DFT results

Within r²SCAN, Zr5Sn4 (P63/mcm) is found to have a B0 of 111 GPa.
Within r²SCAN, Y6AgAl2 (Immm, orthorhombic) is found to have a B0 of 52 GPa.
ferroelectric sodium nitrite was studied in r2SCANh, Reuss's bound, as under hydrostatic pressure, where its B0 equals 29 GPa. In the lab, NaNO2 (Imm2) shows a bulk modulus of 21.9 GPa (single crystal, X-ray diffraction in a diamond anvil cell).
MnNb4Te4 (Ibam) was studied in r2SCAN+rVV10, where its B0 equals 30 GPa.
Within r²SCAN, Na2Pd6B (Fm-3m, cubic) is found to have a B0 of 117 GPa.
Ta2Pd9Al (P4/mmm, tetragonal) was studied in r²SCAN, where its B0 equals 208 GPa.
Within PET-MAD-S 1.6 (machine-learned potential), GaVO4 (gallium orthovanadate) (Fd-3m, cubic) is found to have a B0 of 196 GPa.
Within r²SCAN, Pd2Si (R-3m) is found to have a B0 of 161 GPa.
Within GGA-PBEsol, LuFeC (P42/mmc) is found to have a B0 of 140 GPa.
WVPd4 (P4/mmm, tetragonal) was studied in PET-OMAD-S (machine-learned potential), where its B0 equals 210 GPa.
Ba2ZnRhO6 (Fm-3m, cubic) was studied in r²SCAN, where its B0 equals 137 GPa.
Within r2SCAN+rVV10, TiPtS2Se2 (P-3m1, trigonal) (fixed TiSnS2Se2 cell) is found to have a B0 of 21 GPa.
IrGe (F-43m) was studied in MACE-MPA-0 (machine-learned potential), where its B0 equals 141 GPa.
Within r2SCAN+rVV10, MgV8O20 (P-1, triclinic) is found to have a B0 of 85 GPa.
Within r²SCAN, Y5Mg4Al4 (I4/m, tetragonal) is found to have a B0 of 56 GPa.
FeIr4Al5 (P4/mmm, tetragonal) was studied in r²SCAN, where its B0 equals 243 GPa.